Simulation summary

At the rev-vdW-DF2 level, orthorhombic Sr2PbN (Cmcm, no. 63) shows a net magnetic moment of 0.00 μB/atom.
At the r2SCAN meta-GGA level, monoclinic NaMoS2 (C2/c, no. 15) shows a net magnetic moment of 0.00 μB/atom.
According to r2SCAN meta-GGA, tetragonal SrNi2P2 (P4/mmm, no. 123) (remark: the magnetic order is undecided) has a net magnetic moment of 0.09 μB/atom.
At the r2SCAN meta-GGA level, tetragonal Ba2HfS4 (I4/mmm, no. 139) shows a net magnetic moment of 0.00 μB/atom.
According to r²SCAN+rVV10, orthorhombic Pd2Hg (Pnma, no. 62) has a net magnetic moment of 0.00 μB/atom.
According to r²SCAN+rVV10, tetragonal In5Sb4Te (I-4, no. 82) has a net magnetic moment of 0.00 μB/atom.
At the r²SCAN+rVV10 level, tetragonal Hg3PbBi (I4mm, no. 107) shows a net magnetic moment of 0.00 μB/atom.
At the HSEsol level, orthorhombic BaLaGaO4 (Pnma, no. 62) shows a net magnetic moment of 0.00 μB/atom.
At the r2SCAN meta-GGA level, LiOsWO6 (R3) shows a net magnetic moment of 0.00 μB/atom.
At the r²SCAN+rVV10 level, trigonal PbAl3Te4 (P-3m1, no. 164) shows a net magnetic moment of 0.00 μB/atom.
At the r2SCAN meta-GGA level, monoclinic LuCu5S4 (P2/c, no. 13) shows a net magnetic moment of 0.00 μB/atom.
At the HSE06+D3 level, CdAs2 (Pna21) shows a net magnetic moment of 0.00 μB/atom.
According to r2SCAN meta-GGA, tetragonal SmRuAsO (P4/nmm, no. 129) (remark: 4f moments left out) has a net magnetic moment of 0.00 μB/atom.
According to r2SCAN meta-GGA, HfNiCuSi2 (P4/nmm) has a net magnetic moment of 0.00 μB/atom.
At the r2SCAN meta-GGA level, monoclinic ZrSn3O8 (P2, no. 3) shows a net magnetic moment of 0.00 μB/atom.
At the r2SCAN meta-GGA level, MgMnAu4Zn2 (R-3m) shows a net magnetic moment of 0.00 μB/atom.
At the r2SCAN meta-GGA level, cubic quadruple perovskite LaMn7O12 shows a net magnetic moment of 1.40 μB/atom. When LaMn7O12 (C2/m) is measured, the net moment is 0.2 μB/atom (a remanent moment, at a low temperature, by magnetisation measurements, on a polycrystal).
According to r2SCAN meta-GGA, tetragonal Mo2RuB2 (P4/mbm, no. 127) has a net magnetic moment of 0.00 μB/atom.
At the r²SCAN+rVV10 level, tetragonal NaInCl2 (P4/mmm, no. 123) shows a net magnetic moment of 0.00 μB/atom.
According to r2SCAN meta-GGA, cubic LiPdB (F-43m, no. 216) has a net magnetic moment of 0.00 μB/atom.
At the HSE06 hybrid DFT level, trigonal YGeAsO6 (P312, no. 149) shows a net magnetic moment of 0.00 μB/atom.
At the DFT (PBEsol) level, monoclinic Cs2Li2ZrTe4 (C2/m, no. 12) shows a net magnetic moment of 0.00 μB/atom.
According to r²SCAN+rVV10, Bi2O3 (P63mc) has a net magnetic moment of 0.00 μB/atom.
According to r²SCAN+rVV10, cubic CsCdSb (P213, no. 198) has a net magnetic moment of 0.00 μB/atom.
According to r2SCAN meta-GGA, Na2BeF4 (P-3m1) has a net magnetic moment of 0.00 μB/atom.
According to r²SCAN+rVV10, cubic KSrTiNbO6 (F-43m, no. 216) has a net magnetic moment of 0.00 μB/atom.
According to r²SCAN+rVV10, monoclinic TlGeBr2Cl (Cm, no. 8) has a net magnetic moment of 0.00 μB/atom.
According to r²SCANh, Rb2UTiO6 (R3m) has a net magnetic moment of 0.00 μB/atom.
According to r2SCAN meta-GGA, tetragonal K2RuCuAs2 (P-4m2, no. 115) has a net magnetic moment of 0.00 μB/atom.
At the r2SCAN meta-GGA level, monoclinic Na2AgI4 (Cm, no. 8) shows a net magnetic moment of 0.00 μB/atom.
At the r2SCAN meta-GGA level, monoclinic YPaPoO6 (C2/m, no. 12) shows a net magnetic moment of 0.00 μB/atom.
According to r²SCAN+U, monoclinic Hg2FeWO6 (C2/m, no. 12) has a net magnetic moment of 0.00 μB/atom.